Calculated properties

crystal, symmetry, system, method, remark, result, measured
Mn₃Li₂O₂Se₂, P2₁/m, -, r²SCAN, -, calculated least direct gap 1.33 eV, -
Nb₂W₃, R3̄m, constrained to the W₃Mo₂ lattice, GGA-PBEsol, -, "resistivity times mean free path, ρλ (along c) 7.467 10⁻¹⁶ Ω m²", -
MgFeAs, P-62m, -, r²SCAN, -, formation energy -0.3 eV per atom, -
cubic SrF2, Fm-3m, -, r²SCAN+rVV10, -, bulk modulus 78 GPa, bulk modulus = 71.4 GPa (adiabatic)
NbZr₃C₄, Pm3̄m, -, GGA-PBE, doubtful, density of states within about 0.4 eV of the Fermi level 0.238 states/eV per atom, -
BiNb, I4₁md, -, GGA-PBE, -, lowest optical phonon at the zone centre (negative if imaginary) 81.97 cm⁻¹, -
GaAlF6, Imma, -, r²SCAN+rVV10, -, net magnetic moment 0.0 μB per atom, -
TlI, R-3, -, HSE, -, calculated least direct gap 2.86 eV, "TlI (Cmcm): band gap = 2.87 eV (single crystal, 2 K, polarised reflectance)"
Cs2Se3, Cmc21, -, HSE06@PBE, -, calculated band gap 1.5 eV, -
fcc iridium, -, -, r²SCAN, -, resistivity at 300 K 5 μΩ cm, "resistivity = 4.7 μΩ cm (cubic, 273 K)"
Al3PSb2, I-4m2, -, GGA-PBEsol, -, lowest optical phonon at the zone centre (negative if imaginary) 58.97 cm⁻¹; mean lattice thermal conductivity at 300 K 23.08 W/(m K); lattice thermal conductivity across the c axis at 300 K 26.09 W/(m K); mean lattice thermal conductivity at 300 K with a single isotope of each element 23.41 W/(m K), -
Bi₅Rh₃Cs, P6/mmm, -, r²SCAN, -, root-mean-square Fermi velocity 2.04 10⁵ m/s; ratio of the middle to the lowest plasma frequency 1.7, -
ScZn₂Li₃S₅, P3m1, -, r²SCAN, -, calculated least direct gap 2.27 eV, -
BiScSe₂Te, -, isolated sheet, HSE, -, calculated band gap 2.0 eV, -
potassium tin trichloride, Pnma, -, r²SCAN+rVV10, -, formation energy -1.7 eV per atom, -
Zn₃Sr₃Sb₄, I4̄3d, -, HSE, -, calculated least direct gap 0.89 eV; calculated band gap with spin-orbit coupling 0.69 eV, -
carborundum, P6̄m2, -, r²SCAN, -, formation energy 1.1 eV per atom, "SiC (β, cubic, F-43m): formation enthalpy = -65.3 kJ/mol, or -0.338 eV/atom (298 K)"
ReScBa₂O₆, Fm3̄m, -, r²SCAN, -, formation energy -3.0 eV per atom, -
MnCaAsH, P4/nmm, -, r²SCAN, -, calculated band gap 0.6 eV, -
vanadium(III) oxide bromide, P4/mmm, -, r²SCAN+rVV10, -, formation energy -1.6 eV per atom, -
cubic BAs, F-43m, -, GGA-PBEsol, -, mean electron effective mass 0.29 electron masses, -
Ag2ZnGeS4, I-42m, -, HSEsol, -, volume 21 Å³ per atom, -
PtCs₄CN₂, C2/m, -, r²SCAN, -, volume 34 Å³ per atom, -
ZrRbS₂, P6₃/mmc, -, r²SCAN, -, density 4.22 g/cm³; cohesive energy 4.81 eV/atom; states at Fermi level 0.42 per eV per atom, -